First-principles data

At the HSE06 level, KNa2Au3SbAs (space group R3m) shows a volume of 25.9 Å³/atom.
According to HSE06, Al2GeO5 (space group Cmcm) has a volume of 9.8 Å³/atom.
At the MACE-MPA-0 (machine-learned potential) level, Hg2SiTe4 (space group I-42m) shows a volume of 36.1 Å³/atom.
At the r2SCAN+D3(BJ) level, TaWZr2S8 (space group P3m1) shows a volume of 20.5 Å³/atom.
According to SCAN+rVV10, GaAs (space group P42/mnm) (+1.2% biaxial strain in the (001) plane) has a volume of 24.2 Å³/atom. In the lab, unstrained GaAs (F-43m) shows a volume of 22.59 Å³/atom (diffraction).
According to r2SCAN, KBaBO3 (space group C2/m) has a volume of 15.4 Å³/atom.
According to r2SCAN+D3, Sr3Cu2Sc2O5S2 (space group I4/mmm) has a volume of 15.1 Å³/atom. In experiments on Sr3Cu2Sc2O5S2 (I4/mmm), the volume is 15.42 Å³/atom (diffraction).
At the r2SCAN level, KTl2TaO4 (space group Cm) (-1% biaxial strain in the (001) plane) shows a volume of 20.9 Å³/atom.
According to PBEsol, Nb11Ru (space group Immm) has a volume of 17.0 Å³/atom.
At the r2SCAN+rVV10 level, Cs4Tc6S13 (space group C2/c) shows a volume of 24.8 Å³/atom.
At the r2SCAN level, Ti8ON3 (space group P2/m) shows a volume of 12.2 Å³/atom.
At the r2SCAN level, Cu7Ag (space group P-1) shows a volume of 12.2 Å³/atom.
At the r2SCAN+U level, Rb2FeNpO6 (space group Fm-3m) shows a volume of 13.9 Å³/atom.
At the PBEsol level, LiAg2SbS4 (space group I-4) (-1% uniaxial strain along [110]) shows a volume of 22.5 Å³/atom.
According to PBEsol, SnGeSeTe (space group R-3m) (R-3m ordering, 38% unlike pairs) has a volume of 26.0 Å³/atom.
According to r2SCAN+rVV10, Cs8HgTl4In6 (space group R-3) (no spin) has a volume of 44.8 Å³/atom.